Calculated properties

DFT (PBEsol) run on ordered Si0.75Ge0.25C (#8) finished: average volume per atom = 10.7 Å3/atom
DFT (r2SCAN) run on SrAl2O4 (Pnma) finished: average volume per atom = 10.2 Å3/atom; vs experiment: SrAl2O4 (P21): volume 13.71 Å³/atom (diffraction)
DFT (r2SCAN) run on Au4Ba2Si3Zn (#115) finished: average volume per atom = 21.5 Å3/atom
GFN1-xTB (tight binding) run on ordered Ga0.25Al0.75As (#215), biaxially strained by -3% in the (001) plane finished: average volume per atom = 21.6 Å3/atom
DFT (r2SCAN) run on AsMgPt5 (#123) finished: average volume per atom = 15.9 Å3/atom
DFT (r2SCAN) run on Ti3ZrBi2P2 (P-6m2), at 2.5 GPa finished: average volume per atom = 19.2 Å3/atom
MACE-MPA-0 (machine-learned potential) run on Te4V2Zn (#12) finished: average volume per atom = 24.6 Å3/atom
PET-OMAD-S (machine-learned potential) run on C2Ta2Ti (#15) finished: average volume per atom = 12.5 Å3/atom